Simulation summary

[r2SCAN meta-GGA] Pb2ZnF6 (P42/ncm): ΔHf = -2.58 eV per atom
[r2SCAN meta-GGA] Hf2PN (P63/mmc, No. 194): CIE L* = 78, colour parameter a* = 2, b* (CIELAB color) = 2, C*ab = 3
[HSE06 hybrid DFT] Sr2Zn7F18 (P-1, No. 2): computed energy band gap = 6.67 eV
[DFT-LDA] Ge8H26Al2N4 (P-1, No. 2): conduction-band effective mass = 0.61 m_e
[r2SCAN with HSE06 band edges] AgCuIn2S4 (I-42m, No. 121), In-on-Cu antisite (InCu), at the chemical potential limit most favorable to the defect (remark: further charges may be stable): defect formation enthalpy with the Fermi energy at midgap = 0.46 eV
[r2SCAN meta-GGA] La2InN (Cmcm, No. 63): computed energy band gap = 0.00 eV
[r2SCAN+U] BaSrMnWO6 (F-43m, No. 216): average partial charge on barium by Bader partitioning = 1.60 e, average partial charge on strontium by Bader partitioning = 1.67 e, average partial charge on manganese by Bader partitioning = 1.57 e, average partial charge on tungsten by Bader partitioning = 3.17 e, average partial charge on oxygen by Bader partitioning = -1.33 e
[r2SCAN meta-GGA] VZn2Ga (P4/mmm, No. 123): room-temperature resistivity = 8.6 μΩ cm
[r2SCAN meta-GGA] Al2O3 (R3m, No. 160), -1.5% (0001) biaxial strain: atomic volume = 8.8 Å³/atom [experiment: unstrained Al2O3 (R-3c): volume 8.50 Å³/atom (diffraction)]
[r2SCAN meta-GGA] Cu2GaAlS4 (I-42m, No. 121): shear modulus = 38.1 GPa, elastic modulus = 100 GPa, Poisson's ratio (μ) = 0.31, ρ = 3.96 g/cc, bulk modulus = 88.3 GPa, Ranganathan–Ostoja-Starzewski anisotropy index = 0.85
[DFT (PBEsol)] chalcopyrite AgAlS2, uniaxial [001] strain of +1%: strain energy Es = 0.237 meV per atom, uniaxial stress (tension positive) = 0.373 GPa
[r2SCAN meta-GGA] V3Al (P4/mmm, No. 123): reflectance dip wavelength = 440 nm, reflectivity at the bottom of the spectral dip = 48 %
[SG4] Y2BiTe (R-3m), (11-20) surface, 8.7 Å film: electron work function = 3.32 eV
[r2SCAN meta-GGA] YMg2Pt2 (Cmc21, No. 36): spectral reflectance R(λ) at 450 nm = 51 %, spectral reflectance R(λ) at 550 nm = 58 %, spectral reflectance R(λ) at 633 nm = 65 %, spectral reflectance R(λ) at 650 nm = 66 %
[r2SCAN with HSE06 band edges] Sr6ZrO8 (Fm-3m, No. 225), interstitial H atom (H_i), at the chemical potential limit most favorable to the defect: formation energy in the +1 charge state with the Fermi level at the valence band maximum = -2.04 eV, formation energy in the -1 charge state with the Fermi level at the valence band maximum = 5.36 eV
[r2SCAN meta-GGA] Cd2OS (Cmc21), at 300 K: median mean free path of heat carriers = 18 nm, median velocity of the phonons responsible for heat conduction = 1.8 km s⁻¹, median relaxation time of heat-carrying phonons = 9.3 ps
[r2SCAN meta-GGA] Ag3MgF6 (P21/c, No. 14), (001) surface, top layer Ag, then F: E_surf = 0.55 J/m²
[r2SCAN meta-GGA] GaPSSe3 (P1, No. 1), in the unit cell of GaAsSSe3 (remark: without LO-TO splitting): ω_max(Γ) = 498 cm⁻¹
[r2SCAN meta-GGA] LaYCo2Si4 (Amm2, No. 38): intraband plasma frequency = 3.07 eV, root-mean-square Fermi velocity = 3.70 ×10⁵ m/s, bulk resistivity × electron mean free path = 21.0 ×10⁻¹⁶ Ω m², smallest intraband plasma frequency = 1.94 eV, ωp,max = 3.84 eV, product of resistivity and electron mean free path along the most favourable axis = 14.5 ×10⁻¹⁶ Ω m²
[r2SCAN meta-GGA] Hf2RuSi2 (C2/m, No. 12): average partial charge on hafnium by Bader partitioning = 1.51 e, average partial charge on ruthenium by Bader partitioning = -1.44 e, average partial charge on silicon by Bader partitioning = -0.79 e
[r2SCAN meta-GGA] La3Pd2Al4 (C2/m, No. 12): shear modulus = 36.3 GPa, elastic modulus = 92.9 GPa, Poisson's ratio (μ) = 0.28, ρ = 5.80 g/cc, bulk modulus = 69.0 GPa, Ranganathan–Ostoja-Starzewski anisotropy index = 0.21
[r2SCAN meta-GGA] ZrTa2AlC2 (P63/mmc): unscreened Drude plasma frequency ħω_p = 3.84 eV, smallest principal value of unscreened ħω_p = 2.25 eV, lowest plasmon energy = 21.36 eV, percentage of solar radiation absorbed by an opaque slab = 47 %, visible transmittance T_vis at a film thickness of 10 nm = 24 %, spectral width of the hyperbolic regime = 0.02 eV
[PET-OMat-S (machine-learned potential)] AgMg2GaSe4 (I-42m, No. 121): wavenumber of the lowest-lying optical phonon at the Brillouin zone centre (negative if imaginary) = 44.41 cm⁻¹, directionally averaged lattice thermal conductivity κL at 300 K = 2.322 W m⁻¹ K⁻¹, lattice thermal conductivity perpendicular to the c axis at 300 K = 2.336 W m⁻¹ K⁻¹, κL along the c axis at 300 K = 2.296 W m⁻¹ K⁻¹, mean κ_lat of the monoisotopic crystal at T = 300 K = 2.357 W m⁻¹ K⁻¹
[mTASK] In3Ga3P2As4 (P3m1, No. 156): computed direct band gap = 1.014 eV
[r2SCAN meta-GGA] Cu2NiGeSe4 (C2, No. 5): max. atomic-sphere spin moment ms = 1.18 μ_B
[HSE06 hybrid DFT] Na2TlTiBr6 (P1, No. 1): computed energy band gap = 2.46 eV
[DFT (PBEsol)] LuInS2 (R3m): wavenumber of the lowest-lying optical phonon at the Brillouin zone centre (negative if imaginary) = 40.64 cm⁻¹, mean electronic dielectric constant ε∞ = 10.12, orientationally averaged refractive index in the long-wavelength limit = 3.181
[r2SCAN meta-GGA] LaBiO3 (R3c, No. 161): B/G ratio = 2.48, longitudinal wave speed cL = 3.02 km s⁻¹, shear wave velocity = 1.55 km s⁻¹, Debye sound velocity vD = 1.73 km s⁻¹, Debye temperature θD = 200 K, minimum lattice thermal conductivity = 0.51 W m⁻¹ K⁻¹
[PBEsol+SOC] K2PtCl6-type Rb2TiCl6: ΔHf = -1.89 eV per atom [experiment: formation enthalpy -1767 kJ/mol]
[r2SCAN meta-GGA] Fe2NiPt8 (C2/m, No. 12): ΔHf = -0.21 eV per atom
[r2SCAN+rVV10] Tl3Bi3PaSe8 (R-3m): ΔHf = -0.71 eV per atom
[DD-RSH-CAM] KNb3O8 (Cmcm, No. 63), O vacancy defect (VO), 8f site, fractional coordinates 0, 0.3, 0.59 (remark: further charges may be stable): transition level (0/2+) above Ev = 4.81 eV, transition level (0/2+) below Ec = 0.88 eV